Simulation summary

According to r2SCAN, PaReCo (space group Imma) has a calculated E$_{gap}$ of 0.00 eV.
According to HSE06, C$_{10}$H$_{20}$O$_2$Si (space group P-1) has a calculated E$_{gap}$ of 6.75 eV.
At the HSE06 level, GaIrSc (001) (space group Pnma) (7.5 Å film) shows a calculated E$_{gap}$ of 0.00 eV.
According to PBEsol+DMFT, Sc2FeCuCo4C2 (space group I4/mmm) (at 4 GPa) has a calculated E$_{gap}$ of 0.00 eV.
In experiments on ZrS2 (P-3m1), the band gap is 1.78 eV (single crystal, optical absorption). At the LDA level, zirconium disulphide (ZrS$_2$) (space group R-3m) shows a calculated E$_{gap}$ of 0.59 eV.
At the HSE06 level, Au$_2$CaEuSb$_2$ (space group P3m1) shows a calculated E$_{gap}$ of 0.00 eV.
According to r2SCAN, Cu$_2$MnSe$_4$Si (space group I-42m) (+0.8% biaxial strain in the (001) plane) has a calculated E$_{gap}$ of 0.93 eV.
Measurements on unstrained CoB (Pnma) find a band gap of 0 eV (a metal, no gap). According to optB88-vdW, cobalt monoboride (CoB) (space group P-6m2) (on the lattice of RuB) has a calculated E$_{gap}$ of 0.00 eV.
According to HSE06, the zirconium titanium lead antimonide Zr$_2$Ti$_2$PbSb (space group I4mm, no. 107) has a calculated E$_{gap}$ of 0.00 eV.
At the HSE06 level, magnesium fluorozirconate (MgZrF$_6$) (space group P4/mmm) (+1.6% biaxial strain in the (001) plane) shows a calculated E$_{gap}$ of 1.81 eV.
According to r2SCAN, Co$_3$Ti$_2$Zr (space group P4/mmm) has a calculated E$_{gap}$ of 0.00 eV.
According to r²SCAN+rVV10, K2CdBr3Cl (space group Immm) has a calculated E$_{gap}$ of 3.21 eV.
According to r²SCAN+rVV10, S$_3$SnTl$_4$ (space group P4/ncc) has a calculated E$_{gap}$ of 0.59 eV.
As measured, AlPO4 (phase not stated) has an optical gap of 8.1 eV. At the PBEsol level, cristobalite-type aluminum orthophosphate (space group I-4) shows a calculated E$_{gap}$ of 5.74 eV.
At the r2SCAN level, Mg$_4$NO$_5$Ti$_2$ (space group P-3m1) shows a calculated E$_{gap}$ of 0.00 eV.
According to r2SCAN, AgAuTa (space group P4/nmm) has a calculated E$_{gap}$ of 0.00 eV.
At the HISS level, F$_6$InNaZr (space group P312) shows a calculated E$_{gap}$ of 5.93 eV.
At the LDA level, LaNi2Ga2 (space group I4/mmm) shows a calculated E$_{gap}$ of 0.00 eV.
Experiment gives S4SrY2 (orthorhombic, Pnma) a band gap of 3.1 eV. At the HSE06 level, S$_4$SrY$_2$ (space group I-42d) shows a calculated E$_{gap}$ of 3.14 eV.
According to HSE06, BiCd$_2$I (space group I-42d) has a calculated E$_{gap}$ of 0.55 eV.
According to PBEsol, Rh4Ir6NiRu (space group P-1) has a calculated E$_{gap}$ of 0.00 eV.
At the an optimally tuned hybrid level, Al$_2$CaO$_{16}$Si$_6$ (space group P1) shows a calculated E$_{gap}$ of 9.25 eV.
At the r2SCAN level, Al$_2$CoMnNi$_2$ (space group P4/mmm) shows a calculated E$_{gap}$ of 0.00 eV.
According to PBEsol, BIn$_3$N$_2$P$_2$ (space group P3m1) (-2.4% biaxial strain in the (0001) plane) has a calculated E$_{gap}$ of 0.00 eV.
According to rSCAN, Br$_2$Cl$_4$Rb$_2$Ti (space group I4/mmm) has a calculated E$_{gap}$ of 2.19 eV.
At the r2SCAN level, AgAu$_2$Ca$_3$ (space group P4/mmm) shows a calculated E$_{gap}$ of 0.00 eV.
According to rev-vdW-DF2, In$_4$PbPd$_6$Sn (space group C2/m) has a calculated E$_{gap}$ of 0.00 eV.
At the HSE06 level, CaCl$_3$FTl$_2$ (space group Immm) shows a calculated E$_{gap}$ of 3.96 eV.
According to r²SCAN+rVV10, AuSbTe (space group P2$_1$/c) has a calculated E$_{gap}$ of 0.00 eV.
At the BEEF-vdW level, F$_6$Fr$_3$Lu (space group I4/m) shows a calculated E$_{gap}$ of 5.33 eV.
At the HSE06 level, Sb$_2$SnTe$_4$ (space group R-3m) (+2.4% biaxial strain in the (0001) plane) shows a calculated E$_{gap}$ of 0.42 eV.
At the HSE06 level, K$_5$O$_6$W (space group C2/m) shows a calculated E$_{gap}$ of 0.74 eV.